Calculated properties

At the r2SCAN level, the (211) face of B4 Cr1 Dy1 (space group Pbam, no. 55) (B4 Cr1 Dy1 termination above B4 Cr1 Dy1) shows a surface energy per unit area of 2.61 J/m2. At the r²SCAN+rVV10 level, C₂₀H₂₀N₄O₆S₂ (space group P-1, no. 2) shows an avg. Bader charge (C) of 0.13 e, an avg. Bader charge (H) of 0.22 e, an avg. Bader charge (O) of -1.41 e, an avg. Bader charge (N) of -1.35 e and an avg. Bader charge (S) of 3.39 e. At the r2SCAN level, Hf1 Mn3 Nb1 Ti1 (space group I4/mmm, no. 139) (remark: doubtful) shows an electronic DOS in a window of about ±0.4 eV centered on the Fermi energy of 0.704 states/eV per atom, a spin polarization around the Fermi energy of -43.41 %, a largest local spin magnetic moment μ_spin of 2.906 μ_B and a mixing enthalpy with respect to P4/mmm Ti₂NbMn₃ and P4/mmm Hf₂NbMn₃ of -14.46 meV per atom. According to TASK, Hg1 Se1 Sn1 Te1 (space group P6₃mc, no. 186) has a 50th-percentile optical transition energy of 3.787 eV. According to r2SCAN, Ge1 Sb1 Zr1 (space group P4/nmm, no. 129) has a formation enthalpy of -0.65 eV atom⁻¹. At the r²SCAN+SOC level, a neutral missing Pd atom (V_Pd) (12-fold site) in Hg1 P1 Pd5 (space group P4/mmm, no. 123) (relative to the pure elements, supercell of 28 atoms) shows an E_form of 0.97 eV. According to r2SCAN, a HfC/F-terminated diamond(110) stack has an energy per unit interface area of -2.90 J/m2. At the r²SCANh level, Li2In2GeSe6 (space group Cc) shows a formation enthalpy of -0.87 eV atom⁻¹. At the r2SCAN level, Ca1 Cu1 Pd1 Y1 (space group Amm2, no. 38) shows a free-carrier plasma frequency of 4.19 eV, a square root of the mean-square Fermi velocity of 4.90 ×10⁵ m/s, a figure of merit ρ_0λ of 15.0 ×10⁻¹⁶ Ω m², an ω_p,min of 3.39 eV, a maximum Drude plasma frequency of 4.79 eV and a ρλ along the most favorable axis of 12.4 ×10⁻¹⁶ Ω m². According to PBEsol, Bi2 La1 Sn1 (space group P4/mmm, no. 123) has an electronic DOS in a window of about ±0.4 eV centered on the Fermi energy of 0.633 states/eV per atom. According to r²SCAN+rVV10, Cu1 K1 Mg1 Se2 (space group P2/c, no. 13) has a magnitude of C_Q(Cu) of 52.6 MHz, a highest-frequency Cu NQR line of 27.0 MHz, a magnesium electric field gradient (V_zz) of 0.83 ×10²¹ V/m², an asymmetry parameter η of the Mg EFG tensor of 0.08, a magnitude of C_Q(Mg) of 3.98 MHz and a highest-frequency Mg NQR line of 1.19 MHz. According to r2SCAN, La3 Mg2 Pd6 (space group Im-3m, no. 229) has a volume dependence of the magnetic moment, ∂ln m/∂ln V of -3.45 and a bulk modulus of 73.1 GPa. At the r2SCAN level, CaAu2Zn3 (space group P6/mmm) shows a hyperbolic bandwidth of 0.00 eV and a mean imaginary dielectric constant ε₂ due to interband transitions at wavelengths of 800 to 2500 nm of 35. According to r2SCAN, Mn1 O16 P4 V3 (space group Pm, no. 6) has an on-site magnetic moment m_Mn of 3.68 μ_B. At the r²SCAN+rVV10 level, C₁₈H₄N₂O₄ (space group P2₁/c, no. 14) shows a theoretical minimum direct band gap of 1.43 eV. At the r2SCAN level, Cr1 O6 Y2 (space group I-42m, no. 121) shows a clamped-ion dielectric permittivity ε(∞) of 4.05, a lattice contribution to the static dielectric constant of 8.43, an optical refractive index of 2.01, a birefringence magnitude of 0.025, a sub-gap reflectivity R of 0.113 and an electronic polarizability of 14.7 Å³ per formula unit. According to r²SCAN with HSE06 band edges, F on O's site in Al2Si2O7 (space group C2/c) (site 8f at 0.21 0.42 0.11) has a (+1/-1) defect level above the top of the valence band of 5.28 eV and a (+1/-1) defect level below the bottom of the conduction band of 1.91 eV. At the r2SCAN level, Sr2Pd3PtZn4 (space group P-4m2) shows a V/N of 19.6 Å^3/atom. According to PBEsol + spin-orbit coupling, Mg2 Pt1 Si1 (space group P6₃/mmc, no. 194) has a ρ(300 K) of 15.0 μΩ cm. At the r2SCAN level, Ca5 In1 Sn4 (space group P4/mmm, no. 123) shows an incompressibility of 42 GPa. According to r²SCAN+rVV10, Br2 Cl1 K5 O1 (space group Immm, no. 71) has a theoretical minimum direct band gap of 1.57 eV. At the r2SCAN level, Dy2CoGa8 (space group P4/mmm) shows a Re(ε) at 633 nm of -4.4 and an imaginary part of the dielectric constant at a wavelength of 633 nm of 33. At the r2SCAN level, Co4 Ni1 (space group Immm, no. 71) (under biaxial strain of +1.2% in the (100) plane) shows a lattice parameter a of 2.451 Å, a cell parameter along the b axis of 3.548 Å, a lattice parameter c of 12.54 Å, a ρ of 8.968 g/cm3, a nearest-neighbor distance averaged over all atoms of 2.451 Å and a shortest center-to-vertex distance in the Ni coordination polyhedron of 2.451 Å. According to HSE06, B1 N1 (space group P6₃/mmc, no. 194) has a theoretical minimum direct band gap of 5.42 eV. In the lab, B1 N1 (hexagonal (layered), P63/mmc) shows a smallest direct gap of 6.42 eV (film, 300 K, photocurrent excitation spectroscopy).